First-principles data

Q: What does r2SCAN+rVV10 with HSE06 band edges give for the SiO2 (110) [I-42d]/GeSb2Te4 (0001) interface?
A: The valence band lineup (SiO2 measured from GeSb2Te4) is -4.15 eV.

Task: estimate the rVV10 result for CsGeB3O7 in Pna21.
Answer: unit cell dimension a 9.607 Å, unit-cell parameter b 9.744 Å and c 7.064 Å
In the lab, CsGeB3O7 (Pna21) shows a = 9.542, b = 9.823, c = 7.009 Å (293 K, diffraction, on the paper's own axes).

Task: estimate the HSE06 with spin–orbit coupling result for conduction electrons in Nb2C in P-3m1.
Answer: thermoelectric power at 300 K and a carrier density of 1e+18 cm⁻³ -27 μV/K, thermoelectric power at 300 K and a carrier density of 1e+19 cm⁻³ -27 μV/K, thermoelectric power at 300 K and a carrier density of 1e+20 cm⁻³ -26 μV/K and thermoelectric power at 300 K and a carrier density of 1e+21 cm⁻³ -22 μV/K

Q: What does r2SCAN+D3(BJ) give for YTlSe3 in R3m?
A: The hole effective mass (harmonic mean over directions) is 0.532 m_e.

Q: What does DFT-r2SCAN give for LaInGe2 in P42mc?
A: The lanthanum electric field gradient (V_zz) is -2.90 ×10²¹ V/m², the asymmetry parameter of the electric field gradient at La is 0.74, the magnitude of the La quadrupole coupling constant is 14.4 MHz, the max. NQR freq. (La) is 2.91 MHz, the indium electric field gradient (V_zz) is -10.6 ×10²¹ V/m² and the asymmetry parameter of the electric field gradient at In is 0.38.

Task: estimate the DFT-HSE06 result for MgMnIn2Br6 in P-1.
Answer: calculated bandgap energy 3.6 eV

Q: What does DFT-r2SCAN give for orthorhombic UB2C?
A: The C44 is 116 GPa, the C55 is 181 GPa and the C66 is 145 GPa.

Task: estimate the r2SCAN+U+rVV10 shifted to the HSE06 gap result for Tl2MnCl3F in Immm.
Answer: real part of the refractive index for E ∥ a at 589 nm 2.06, refractive index n_b at 589 nm 2.10 and real part of the refractive index for E ∥ c at 589 nm 2.08

Task: estimate the DFT-r2SCAN result for Mg2Ni3Si Laves phase.
Answer: rigidity modulus 82.9 GPa, Young's modulus E 208 GPa, Poisson's ratio 0.25, D_calc 5.41 g/cm³, modulus of hydrostatic compression 140 GPa and universal elastic anisotropy index 0.20

Task: estimate the DFT-PBEsol result for Fr2PdH6 in Fm-3m (external pressure of 2 GPa).
Answer: calculated E_g^dir 3.151 eV

Q: What does r2SCAN+rVV10 give for ZnGa2O4 (111)/Cs2PtC2 (10-10)?
A: The interfacial work of separation is 1.65 J/m2, the closest atomic contact across the interface is 2.39 Å and the interface dipole (ID) is 2.71 eV.

Q: What does an independent-particle absorption spectrum (r2SCAN, shifted to HSE06's gap) give for Al2SeS in P3m1?
A: The calculated absorption onset relative to the band gap is 0.08 eV, the optical anisotropy Δn (589 nm) is 0.730 and the RI at 589 nm is 4.36.

Task: estimate the DFT-r2SCAN result for IrPtB in Fdd2.
Answer: average imaginary part of the interband relative permittivity (800–2500 nm) 51

Task: estimate the r2SCAN+rVV10 result for Ni2In-type Rb2S (remark: without LO-TO splitting).
Answer: maximum zone-center phonon frequency (no LO-TO splitting) 182 cm-1

Q: What does DFT-r2SCAN give for Hf3C2 in Fddd?
A: The electron occupation of the 5d subshell per hafnium atom is 2.9, the electron occupation of the 2p subshell per carbon atom is 3.3 and the carbon 2p band centre (filled states only, Fermi level at zero) is -3.38 eV.

Q: What does HSE06 with spin–orbit coupling give for Ca3Mg2Cu2As4 in P-3m1?
A: The intrinsic a-axis thermopower at 600 K is 158 μV/K, the intrinsic a-axis thermopower at 900 K is 127 μV/K, the thermopower S (undoped, c direction, 600 K) is -825 μV/K and the thermopower S (undoped, c direction, 900 K) is -663 μV/K.

Q: What does HSE06 with spin–orbit coupling give for holes in PbTaF7 in P21/m?
A: The thermoelectric power at 600 K and a carrier density of 1e+18 cm⁻³ is 744 μV/K, the thermoelectric power at 600 K and a carrier density of 1e+19 cm⁻³ is 545 μV/K, the thermoelectric power at 600 K and a carrier density of 1e+20 cm⁻³ is 347 μV/K and the thermoelectric power at 600 K and a carrier density of 1e+21 cm⁻³ is 154 μV/K.

Task: estimate the MS-PBEl result for MnS2 in Fd-3m (on the lattice of TiS2).
Answer: largest atomic spin magnetic moment 3.147 μ_B
Measurements on unstrained MnS2 (pyrite, Pa-3) find an ordered moment of 5 μB (for Mn).

Q: What does DFT-r2SCAN give for AgAlO2 in P63/mmc?
A: The m_e* is 0.52 m_e.

Q: What does rVV10 give for Hf2TiS2Se4 in P3m1 (-1.5% (0001) biaxial strain)?
A: The D(E) averaged from about 0.2 eV below to about 0.2 eV above E_F is 0.161 states/eV per atom, the E(ε) − E(0) is 4.617 meV atom⁻¹ and the avg. in-plane stress (+ = tension) is -2.113 GPa.

Q: What does DFT-r2SCAN give for pyrite-type RuS2 in Pa-3?
A: The K_0 is 183 GPa.

Task: estimate the DFT-r2SCAN result for pyrite-type PtSb2 in Pa-3.
Answer: volume per atom 23 Å³/atom
When PtSb2 (Pa-3) is measured, the volume is 22.28 Å³/atom (diffraction).

Q: What does DFT-r2SCAN give for NiCu6 in R-3m?
A: The average imaginary part of the interband relative permittivity (800–2500 nm) is 28.

Task: estimate the r2SCAN+rVV10 result for WP4O13 in P-1.
Answer: shortest P–O bond length 1.44 Å and shortest W–O bond length 1.88 Å

Q: What does r2SCAN with spin–orbit coupling give for Ni6GaGe in Fm-3m?
A: The orbital moment of Ni for a-axis magnetisation is 0.014 μ_B.

Q: What does r2SCAN+rVV10 with HSE06 band edges give for F(S) in α-SnS in Pnma (Δμ at the growth limit of lowest defect ΔH_f) (remark: further charges may be stable)?
A: The formation energy for E_F in the middle of the band gap is 0.85 eV.

Q: What does PBEsol+D3(BJ) give for GaAl2As2Sb in Imm2?
A: The m_e* is 0.35 m_e.

Q: What does PBEsol+DMFT give for CoInCu4 in Pm?
A: The calculated bandgap energy is 0.0 eV.

Q: What does DFT-r2SCAN give for Ag6SiO4(SeO4) in I41/amd?
A: The bulk-to-shear modulus ratio is 3.39, the P-wave velocity V_P is 4.20 km s⁻¹, the transverse elastic wave velocity v_t is 1.93 km s⁻¹, the mean acoustic wave velocity is 2.18 km s⁻¹, the Debye characteristic temperature is 269 K and the minimum lattice contribution to the thermal conductivity is 0.77 W m-1 K-1.

Task: estimate the r2SCAN+SOC result for Ag3BiTe4 in I4/mmm (on the lattice of In3BiTe4) (remark: doubtful).
Answer: D(E) averaged from about 0.2 eV below to about 0.2 eV above E_F 0.684 states/eV per atom

Q: What does r2SCAN+rVV10 give for Sc5SbTe4 in Immm?
A: The ε_2^inter(0.5 eV) is 8.5, the ε_2^inter(0.75 eV) is 4.2, the ε_2^inter(1 eV) is 3.6, the ε_2^inter(1.25 eV) is 4.2, the ε_2^inter(1.5 eV) is 3.8 and the ε_2^inter(2 eV) is 5.1.

Q: What does r2SCAN+U give for Sr4Cr3O9 in P1?
A: The formation energy is -2.8 eV/atom.